DFT results

YInO3 in R-3c by HSE06 => computed minimum vertical gap between the valence and conduction bands 4.37 eV, computed energy gap including spin-orbit interaction 4.30 eV [experiment: YInO3 (P63cm): band gap = 3.8 eV (powder, diffuse reflectance edge)]
Ca3Cu3P4O16 in P21/c by HSE06 => computed minimum vertical gap between the valence and conduction bands 3.99 eV